{"formula": "tetragonal ZrTiAs", "sg": "I4/mmm", "case": "P = 15 GPa", "xc": "HSE06 hybrid DFT", "mean atomic volume [Å³ per atom]": 16.1}
{"formula": "trigonal Sr2MgH6", "sg": "P-3m1", "xc": "r2SCAN meta-GGA", "mean atomic volume [Å³ per atom]": 12.1}
{"formula": "cubic CsAu", "sg": "Fm-3m", "xc": "DFT-LDA", "mean atomic volume [Å³ per atom]": 41.2, "experimental value": "CsAu (Pm-3m): volume = 38.60 Å³/atom (293 K, diffraction)"}
{"formula": "orthorhombic NbV2Ir", "sg": "Ama2", "xc": "r2SCAN meta-GGA", "mean atomic volume [Å³ per atom]": 14.7}
{"formula": "rhombohedral Sr2AuAs", "sg": "R-3m", "xc": "r2SCAN meta-GGA", "mean atomic volume [Å³ per atom]": 32.5}
{"formula": "trigonal GeSi2C3", "sg": "P3m1", "xc": "optB88-vdW", "mean atomic volume [Å³ per atom]": 11.2}
{"formula": "Co2Zr2TaN5", "sg": "P-3m1", "xc": "r2SCAN meta-GGA", "mean atomic volume [Å³ per atom]": 11.6}
{"formula": "monoclinic C14H10", "sg": "P21", "case": "P = 3 GPa", "xc": "r²SCAN+D3(BJ)", "mean atomic volume [Å³ per atom]": 8.1, "experimental value": "C14H10 (P21) at ambient pressure: volume = 10.09 Å³/atom (diffraction)"}
{"formula": "trigonal Ga5AlN3As3", "sg": "P3m1", "case": "biaxial ε_∥ = -2.4%, (0001) plane", "xc": "DFT (PBEsol)", "mean atomic volume [Å³ per atom]": 15.9}
{"formula": "monoclinic TlUTe2Br", "sg": "P21/m", "xc": "r²SCAN+rVV10", "mean atomic volume [Å³ per atom]": 37.1}
{"formula": "Rb2Ag2TiSe4", "sg": "C222", "xc": "optB88-vdW", "mean atomic volume [Å³ per atom]": 29.4}
{"formula": "tetragonal LaCu2Au4", "sg": "I4/mmm", "xc": "r2SCAN meta-GGA", "mean atomic volume [Å³ per atom]": 18.5}
{"formula": "rhombohedral Ba6Cd2As2S5", "sg": "R-3m", "xc": "r2SCAN meta-GGA", "mean atomic volume [Å³ per atom]": 31.3}
{"formula": "cubic LiHfRhSi", "sg": "F-43m", "xc": "PET-OMAD-S (machine-learned potential)", "mean atomic volume [Å³ per atom]": 14.3}
{"formula": "tetragonal CaS", "sg": "P4/nmm", "case": "without spin polarization", "xc": "r2SCAN meta-GGA", "mean atomic volume [Å³ per atom]": 103.5, "experimental value": "CaS (Fm-3m): volume = 23.03 Å³/atom (diffraction)"}
{"formula": "Sn4Te3Se", "sg": "P2/c", "xc": "r²SCAN+rVV10", "mean atomic volume [Å³ per atom]": 30.4}